Simulation summary

At the DFT (PBEsol) level, Li4TeSeS4 (No. 12) shows a bulk modulus of 42 GPa. According to r2SCAN meta-GGA, 10H-ZnS (P63mc) (remark: signs depend on the cell's orientation) has an electro-optic coefficient r33 of -2.08 pm/V, an electro-optic coefficient r51 of 1.01 pm/V and an electro-optic coefficient r13 of 1.01 pm/V. At the r²SCAN+rVV10 with HSE06 band edges level, a Te vacancy (V_Te) in MgGeTe2 (No. 166) (in the growth environment that most promotes this defect) (remark: further charges may be stable) shows an E_f(q = +2, EF = E_VBM) of 1.11 eV and an E_f(q = 0, EF = E_VBM) of 2.04 eV. According to r²SCAN+rVV10, Cs3La3UTe8 (No. 166) has a ΔEf of -1.58 eV atom⁻¹. According to r2SCAN meta-GGA, ThNi2Ge2 (No. 139) has a maximum ρλ over the transport axes of 14.4 ×10⁻¹⁶ Ω m². At the r²SCAN+rVV10 level, Ca4Rh (No. 64) shows an optical reflectivity R at 450 nm of 47 %, an optical reflectivity R at 550 nm of 54 %, an optical reflectivity R at 633 nm of 62 % and an optical reflectivity R at 650 nm of 64 %. According to HSE06 hybrid DFT, KAgCoCl5 (No. 15) has a calculated minimum direct band gap of 1.24 eV. According to r²SCAN+rVV10, averaged at 300 K, CdInSbTe (R3m) has a mean hole effective mass mh* of 0.37 mₑ. At the HSE06 hybrid DFT level, copper-site samarium in Cu<sub>4</sub>Zr<sub>7</sub>S<sub>16</sub> (R3m) (crystallographic site 3a located at 0, 0, 0.29) (remark: further charges may be stable; 4f levels left out) shows a charge-state transition level (2+/1+) referenced to the VBM of 1.06 eV, a charge-state transition level (2+/1+) under the CBM of 0.03 eV, a charge-state transition level (1+/0) referenced to the VBM of 1.09 eV and a donor ionization energy (1+/0) of 0.00 eV. At the r2SCAN meta-GGA level, BaIrCuAl5 (No. 44) shows an elastic shear modulus of 55.7 GPa, a tensile modulus of 133 GPa, a Poisson's ratio (μ) of 0.20, a ρ_calc of 5.68 g/cm3, a K of 70.9 GPa and an elastic anisotropy (universal index) of 0.26. At the r²SCAN+U shifted to the HSE06 gap level, lithium nickel phosphate (No. 63) shows a static index of refraction (electronic only) of 1.73, an electronic dielectric constant of 2.98, an optical constant n at 589 nm of 1.74, a birefringence in the long-wavelength limit of 0.014, a birefringence at 589 nm of 0.013 and a reciprocal dispersive power of 61. When LiNiPO4 (Pnma) is measured, the refractive index is 1.709 (single crystal, at 632.8 nm, middle principal value, Brewster angle). At the r²SCAN+rVV10 level, the Au(001)/BP(110) (zinc blende structure) interface shows a separation between the metal and substrate slabs of 1.96 Å. According to HSE06 hybrid DFT, Ba2V3F12 (P-1) has a magnitude of the largest V magnetic moment within atomic spheres of 1.88 μB. At the r²SCAN+U level, KV4O8 (No. 12) shows a cell volume per atom of 11.2 Å^3/atom. Experimentally, KV4O8 (I4/m) has a volume of 11.13 Å³/atom (diffraction). According to r2SCAN meta-GGA, WMo (No. 65) has a single-crystal elastic constant C11 of 525 GPa, a single-crystal elastic constant C12 of 185 GPa, a single-crystal elastic constant C13 of 183 GPa, a single-crystal elastic constant C22 of 484 GPa, a single-crystal elastic constant C23 of 225 GPa and a single-crystal elastic constant C33 of 481 GPa. At the r2SCAN meta-GGA level, L12 Pt3Ag (No. 221) shows a ΔEf of 0.00 eV atom⁻¹. According to r2SCAN meta-GGA, SrPd2AuGe (P4/nmm) has an elastic shear modulus of 40.9 GPa, a tensile modulus of 107 GPa, a Poisson's ratio (μ) of 0.31, a ρ_calc of 9.35 g/cm3, a K of 93.1 GPa and an elastic anisotropy (universal index) of 0.27. According to r2SCAN meta-GGA, Sr2Ca(AsO4)2 (R-3m) has an energy above the ground-state hull of 18 meV/atom, a crystal binding energy relative to isolated atoms of 5.12 eV atom⁻¹ and a ρ_calc of 4.65 g/cm3. At the DFT-LDA level, yttrium oxybromide (No. 129) shows a calculated VBM–CBM gap of 4.29 eV. At the r2SCAN meta-GGA level, Ba2GaAgO4 (P4/mmm) shows a bulk modulus of 97 GPa. According to r2SCAN meta-GGA, Y6Cu5Al (Cmmm) has a volume-normalised absorption cross-section of a small spherical particle in water over 400–700 nm of 24 μm²/μm³ and a volume-normalised absorption cross-section of a small spherical particle in water over 700–1350 nm of 8.0 μm²/μm³. At the r2SCAN meta-GGA level, MgCuAgIn (No. 216) (remark: metallic, and in good metals electrons carry most of the heat) shows a B/G ratio of 2.74, a longitudinal wave speed cL of 4.14 km s⁻¹, a transverse elastic wave velocity vt of 2.05 km s⁻¹, a Debye sound velocity vD of 2.31 km s⁻¹, a characteristic Debye temperature Θ of 266 K and an amorphous limit of the lattice thermal conductivity of 0.69 W/m·K. According to r²SCAN+rVV10, KCuCm2Se4 (No. 63) has a mean K Bader volume of 20.7 Å^3, a mean Cu Bader volume of 14.7 Å^3, an average Bader volume of Cm of 20.3 Å^3 and a mean Se Bader volume of 33.5 Å^3. According to r2SCAN meta-GGA, LiSr3PtO6 (No. 167) has a net magnetization of 0.078 T and a spin polarisation P(EF) of -95 %.